Calculated properties

When HfZrGe2O8 (I-4m2, no. 119) (+1.5% biaxial strain in the (100) plane) is calculated with HSE06, the calculated band-gap energy is 6.1 eV.
We ran r2SCAN on Zn9Ga2Al (P4/mmm) and found that its ω_p is 10.58 eV, its square root of the mean-square Fermi velocity is 15.2 ×10⁵ m/s, its ρ_0λ product is 6.88 ×10⁻¹⁶ Ω m², its ω_p,min is 10.04 eV, its max. plasma freq. is 10.84 eV and its ρλ product along the best axis is 6.58 ×10⁻¹⁶ Ω m².
We ran r2SCAN on Mg2PtCu (P4/mmm, no. 123) and found that its crystal density is 8.308 g/cm³, its mean nearest-neighbor separation is 2.715 Å, its a is 4.532 Å, its lattice parameter c is 2.989 Å and its Cu-site bond length averaged over the 12 nearest neighbours is 2.842 Å.
We ran r2SCAN on HfMoSb4 (Cm, no. 8) and found that its E_f is -0.2 eV/atom.
We ran r2SCAN+rVV10 on Au(111) (Fm-3m) with a NbAs(001) (I41md) overlayer and found that its d_min (film–substrate) is 2.73 Å.
We ran HSE06 on the point defect Cr_Ge in GeSeS (P21/c, no. 14) and found that its (0/-1) defect level above the top of the valence band is 1.21 eV and its (0/-1) defect level below the bottom of the conduction band is 1.41 eV.
We ran r2SCAN+rVV10 on Au2GeTe3 (Cmc21, no. 36) and found that its DOS at the Fermi level (SOC included) is 0.09 per eV per atom.
When KIn2WF8 (C2/m) is calculated with r2SCAN+U, the calculated minimum direct energy gap is 0.69 eV and the calculated band gap with SOC is 0.61 eV.
We ran r2SCAN+rVV10 on 1T-ZrSe2 (P-3m1, no. 164) and found that its shear modulus G is 24.0 GPa, its Young's modulus is 58.5 GPa, its Poisson's coefficient ν is 0.22, its crystal density is 5.38 g/cm³, its bulk modulus is 28.8 GPa and its universal anisotropy factor A_U is 3.3. Measurements on ZrSe2 (P-3m1) find a density of 5.47 g/cm³.
When CuMoO4-III (P-1) is calculated with r2SCAN, the volume per atom is 11 A^3/atom. In the lab, it shows a volume of 11.13 Å³/atom (diffraction).
When CsNaCd3O4 (Cm, no. 8) is calculated with r2SCAN shifted to the HSE06 gap, the RI at 589 nm (18° from the c axis) is 2.18, the n (E ∥ b, λ = 589 nm) is 2.35 and the refractive index at 589 nm in a direction 26° from the a axis is 2.43.
When Mg(BF4)2 (C2/m, no. 12) is calculated with r2SCAN+rVV10, the average Bader charge of Mg is 1.82 e, the average Bader charge of B is 2.53 e and the average Bader charge of F is -0.86 e.
We ran PET-OMat-S (machine-learned potential) on Co4Al3SiGe4 (I-42m) and found that its transverse sound velocity v_t of the polycrystalline aggregate is 2.686 km s⁻¹ and its Debye temperature Θ_D from the average sound velocity is 366.4 K.
When Ca4MgS5 (Immm, no. 71) is calculated with r2SCAN, the optical dielectric constant is 4.69, the index of refraction (n) is 2.17, the n_max − n_min is 0.003, the optical reflectivity at photon energies below E_g is 0.136, the α_el is 29.0 Å³ per formula unit and the highest polar longitudinal optical phonon frequency is 367 1/cm.
When α-ThSi2-type LaSi2 is calculated with r2SCAN, the K_0 is 82 GPa.
When conduction electrons in MgBe2Te3 (Cc, no. 9) is calculated with r2SCAN + spin-orbit coupling, the absolute Seebeck coefficient S(T = 900 K) at doping level N = 1e+18 cm⁻³ is -578 uV/K, the absolute Seebeck coefficient S(T = 900 K) at doping level N = 1e+19 cm⁻³ is -383 uV/K, the absolute Seebeck coefficient S(T = 900 K) at doping level N = 1e+20 cm⁻³ is -212 uV/K and the absolute Seebeck coefficient S(T = 900 K) at doping level N = 1e+21 cm⁻³ is -82 uV/K.